formula; symmetry; system; theory; electronic heat capacity coefficient γ [mJ/(mol K²)]; measured
Cu6AgNi; No. 25; -1% biaxial strain parallel to (010); PBEsol+DMFT; 10.152; -
Cu2Ti2Co; No. 164; -; PBEsol+DMFT; 15.380; -
AlTiB4; No. 191; -3% biaxial strain parallel to (11-20); PBEsol+DMFT; 2.910; -
WVHf; No. 129; -; PBEsol+DMFT; 9.321; -
WVSiC3; No. 8; -; PBEsol+DMFT; 6.996; -
VNi3Se4; P-42m; +1% biaxial strain in the (001) plane; PBEsol+DMFT; 43.144; -
ZnNi2Co; No. 123; -; PBEsol+DMFT; 66.04; -
HfV2SiC4; P3m1; at 8 GPa; PBEsol+DMFT; 9.864; -
Ti3Zr2O5; No. 12; -; PBEsol+DMFT; 13.48; -
CuNb3; No. 223; -; PBEsol+DMFT; 16.612; -
RuCr3V2; No. 166; in the unit cell of Ta2Cr3Ru; PBEsol+DMFT; 48.072; -
NbWTe4; No. 38; -; PBEsol+DMFT; 9.924; -
Ru5AgCo4; No. 123; uniaxial strain ε = -2% along [100]; PBEsol+DMFT; 54.05; -
VAsTe; No. 71; -; PBEsol+DMFT; 20.538; -
Z-phase TaCrN; P4/nmm; +1.5% biaxial strain in the (001) plane, other dimensions held; PBEsol+DMFT; 2.928; -
SnNi5S2; No. 139; -; PBEsol+DMFT; 19.944; -
V5Ge3; No. 193; uniaxial strain ε = -2% along [1-100]; PBEsol+DMFT; 29.912; -
BaCrNiAs2; I-4m2; -; PBEsol+DMFT; 30.885; -
RhV3Ti2; No. 166; in the unit cell of Hf2V3Rh; PBEsol+DMFT; 10.794; -
BiSn2Ni3; No. 63; -; PBEsol+DMFT; 8.322; -
Cr2TiCN2; No. 156; -; PBEsol+DMFT; 16.974; -
Ni2P; No. 140; -; PBEsol+DMFT; 4.938; -
ReB2-type RuB2; P63/mmc; -; PBEsol+DMFT; 3.030; RuB2 (Pmmn): Sommerfeld coefficient = 1.65 mJ/(mol K²) (from 0.085 to 3 K, from the heat capacity, on a polycrystal)
tetragonal Ni2BaP4; -; -; PBEsol+DMFT; 7.588; -
NiFe2V; No. 166; in the unit cell of MnFe2Ni; PBEsol+DMFT; 83.80; -
TaCo3; I4/mmm; (100) surface, 5.4 Å film; PBEsol+DMFT; 45.48; -
Co2CaAs2; No. 129; (1 0 0) surface, 6.1 Å thick; PBEsol+DMFT; 16.540; -
BiNi2LaSb; No. 129; -; PBEsol+DMFT; 6.565; -
AlFe4Hf3; No. 166; -; PBEsol+DMFT; 21.112; -
RuLaGe; No. 194; -; PBEsol+DMFT; 5.850; -
PdBaSe3; No. 194; -; PBEsol+DMFT; 2.730; -
Mn2B; I4/mcm; -; PBEsol+DMFT; 7.440; Mn2B (phase not stated): Sommerfeld coefficient = 13.761 mJ/(mol K²)